crystal, symmetry, functional, result, measured
GdAgTe2, P-421m, r²SCAN+rVV10, modulus of elasticity in shear 22.2 GPa; Young modulus 57.2 GPa; Poisson's coefficient ν 0.29; crystal density 7.25 g cm⁻³; bulk modulus −V(∂P/∂V) 45.0 GPa; A^U 0.73, "GdAgTe2 (tetragonal, GdAgTe2 type): density = 7.02 g/cm³ (X-ray)"
MgZrIrAl, F-43m, r2SCAN, modulus of elasticity in shear 67.5 GPa; Young modulus 176 GPa; Poisson's coefficient ν 0.30; crystal density 8.39 g cm⁻³; bulk modulus −V(∂P/∂V) 150 GPa; A^U 1.4, -
SrNi6As2, P4/mmm, r2SCAN, modulus of elasticity in shear 25.8 GPa; Young modulus 70.6 GPa; Poisson's coefficient ν 0.37; crystal density 7.28 g cm⁻³; bulk modulus −V(∂P/∂V) 90.9 GPa; A^U 18, -
spinel cobalt ferrite, "Fd3̄m, #227", r²SCAN+U, modulus of elasticity in shear 71.4 GPa; Young modulus 190 GPa; Poisson's coefficient ν 0.33; crystal density 5.16 g cm⁻³; bulk modulus −V(∂P/∂V) 183 GPa; A^U 0.57, "Poisson's ratio = 0.307 (polycrystal, 95% dense, ultrasonic longitudinal and transverse speeds), density = 5.29 g/cm³ (spinel, X-ray density), bulk modulus = 185.7 GPa"
YSrBa₂Se₄, "P2/m, #10", r²SCAN+rVV10, modulus of elasticity in shear 30.9 GPa; Young modulus 77.3 GPa; Poisson's coefficient ν 0.25; crystal density 5.19 g cm⁻³; bulk modulus −V(∂P/∂V) 51.9 GPa; A^U 1.3, -
ordered W₀.₈₁₂₅Mo₀.₁₈₇₅, "Amm2, #38", r2SCAN, modulus of elasticity in shear 156 GPa; Young modulus 400 GPa, -
γ-copper(I) bromide, "F4̄3m, #216", r²SCAN+rVV10, modulus of elasticity in shear 11 GPa; Young modulus 30 GPa, -
Ni₃Y, "R3̄m, #166", r2SCAN, modulus of elasticity in shear 60 GPa; Young modulus 157 GPa, -
SrGeN₂, "C2/c, #15", r2SCAN, modulus of elasticity in shear 73.0 GPa; Young modulus 183 GPa; Poisson's coefficient ν 0.25; crystal density 5.53 g cm⁻³; bulk modulus −V(∂P/∂V) 124 GPa; A^U 0.48, -
W₄Cu₃LiO₁₆, "P1, #1", r2SCAN, modulus of elasticity in shear 55 GPa; Young modulus 139 GPa, -
Pt₄PdLa, "P6̄m2, #187", r2SCAN, modulus of elasticity in shear 73.4 GPa; Young modulus 194 GPa; Poisson's coefficient ν 0.33; crystal density 15.3 g cm⁻³; bulk modulus −V(∂P/∂V) 185 GPa; A^U 0.09, -
BiIn₂As, "I4̄2d, #122", r²SCAN+rVV10, modulus of elasticity in shear 22 GPa; Young modulus 57 GPa, -
Sn₂FeO₂Cl₂, "C2/m, #12", r²SCAN+U+rVV10, modulus of elasticity in shear 19.2 GPa; Young modulus 48.3 GPa; Poisson's coefficient ν 0.26; crystal density 4.84 g cm⁻³; bulk modulus −V(∂P/∂V) 28.1 GPa; A^U 1.6, -
Ca₆Ge₂NF, "Fm3̄m, #225", r2SCAN, modulus of elasticity in shear 46.6 GPa; Young modulus 108 GPa; Poisson's coefficient ν 0.16; crystal density 3.20 g cm⁻³; bulk modulus −V(∂P/∂V) 53.9 GPa; A^U 0.01, -
AlLu₃O₆, "Cmc2₁, #36", r2SCAN, modulus of elasticity in shear 76.9 GPa; Young modulus 200 GPa; Poisson's coefficient ν 0.30; crystal density 8.75 g cm⁻³; bulk modulus −V(∂P/∂V) 165 GPa; A^U 0.39, -
Co₂ScB₂, "I4/mmm, #139", r2SCAN, modulus of elasticity in shear 139 GPa; Young modulus 334 GPa; Poisson's coefficient ν 0.20; crystal density 6.07 g cm⁻³; bulk modulus −V(∂P/∂V) 180 GPa; A^U 0.43, -
PtRh₄Ca₂B₄, "Fmmm, #69", r2SCAN, modulus of elasticity in shear 91.8 GPa; Young modulus 235 GPa; Poisson's coefficient ν 0.28; crystal density 8.02 g cm⁻³; bulk modulus −V(∂P/∂V) 175 GPa; A^U 0.26, -
C₆H₁₁Cl₁₃N₂Zn₆, "C2, #5", r²SCAN+rVV10, modulus of elasticity in shear 5.7 GPa; Young modulus 14.8 GPa; Poisson's coefficient ν 0.31; crystal density 2.53 g cm⁻³; bulk modulus −V(∂P/∂V) 12.8 GPa; A^U 0.59, -
orthorhombic holmium manganite, -, r²SCAN+U, modulus of elasticity in shear 80.0 GPa; Young modulus 209 GPa; Poisson's coefficient ν 0.31; crystal density 7.93 g cm⁻³; bulk modulus −V(∂P/∂V) 178 GPa; A^U 0.24, -
CaRuO3, R-3, r2SCAN, modulus of elasticity in shear 53.2 GPa; Young modulus 142 GPa; Poisson's coefficient ν 0.34; crystal density 5.03 g cm⁻³; bulk modulus −V(∂P/∂V) 142 GPa; A^U 0.32, -
rock-salt barium telluride, "Fm3̄m, #225", r²SCAN+rVV10, modulus of elasticity in shear 18.7 GPa; Young modulus 47.0 GPa; Poisson's coefficient ν 0.26; crystal density 5.10 g cm⁻³; bulk modulus −V(∂P/∂V) 32.5 GPa; A^U 1.6, "density = 5.13 g/cm³ (298 K), bulk modulus = 30.5 GPa (NaCl type, mean cation polyhedral modulus, equals crystal's by symmetry)"
BeLiNaF₄, "Pnma, #62", r2SCAN, modulus of elasticity in shear 25 GPa; Young modulus 63 GPa, -
Zr2Mn5B4, Fmmm, r2SCAN, modulus of elasticity in shear 102 GPa; Young modulus 252 GPa; Poisson's coefficient ν 0.24; crystal density 6.56 g cm⁻³; bulk modulus −V(∂P/∂V) 161 GPa; A^U 0.98, -
ZrP₂ (zirconium diphosphide), "Pnma, #62", r2SCAN, modulus of elasticity in shear 84.8 GPa; Young modulus 209 GPa; Poisson's coefficient ν 0.23; crystal density 5.03 g cm⁻³; bulk modulus −V(∂P/∂V) 131 GPa; A^U 0.31, density = 5.098 g/cm³ (X-ray)
Fe₃Ge₂O₈, "P2₁/c, #14", r²SCAN+U, modulus of elasticity in shear 68.7 GPa; Young modulus 177 GPa; Poisson's coefficient ν 0.29; crystal density 5.03 g cm⁻³; bulk modulus −V(∂P/∂V) 141 GPa; A^U 0.13, -
Y₅SiTe₄, "I4/m, #87", r²SCAN+rVV10, modulus of elasticity in shear 36.2 GPa; Young modulus 91.8 GPa; Poisson's coefficient ν 0.27; crystal density 5.78 g cm⁻³; bulk modulus −V(∂P/∂V) 65.7 GPa; A^U 1.3, -
CuLaBaSe₃, "Pnma, #62", r2SCAN, modulus of elasticity in shear 24 GPa; Young modulus 61 GPa, -
C₁₅H₁₄O₃, "Pc, #7", r²SCAN+rVV10, modulus of elasticity in shear 6.2 GPa; Young modulus 16.3 GPa; Poisson's coefficient ν 0.32; crystal density 1.44 g cm⁻³; bulk modulus −V(∂P/∂V) 13.0 GPa; A^U 6.3, -
ordered Pt₃Ga₀.₅Al₀.₅, "P4/mmm, #123", r2SCAN, modulus of elasticity in shear 91.6 GPa; Young modulus 244 GPa; Poisson's coefficient ν 0.33; crystal density 17.8 g cm⁻³; bulk modulus −V(∂P/∂V) 244 GPa; A^U 0.22, -
Na2Au, I4/mcm, r2SCAN, modulus of elasticity in shear 12.1 GPa; Young modulus 31.5 GPa; Poisson's coefficient ν 0.30; crystal density 5.40 g cm⁻³; bulk modulus −V(∂P/∂V) 26.2 GPa; A^U 0.75, -
monoclinic ilvaite CaFe₃Si₂O₉H, -, r²SCAN+U, modulus of elasticity in shear 65.6 GPa; Young modulus 170 GPa; Poisson's coefficient ν 0.29; crystal density 4.03 g cm⁻³; bulk modulus −V(∂P/∂V) 135 GPa; A^U 0.19, "density = 4 g/cm³ (ilvaite, specific gravity)"
SrRh4Sb2, P42/mnm, r²SCAN+rVV10, modulus of elasticity in shear 58 GPa; Young modulus 154 GPa, -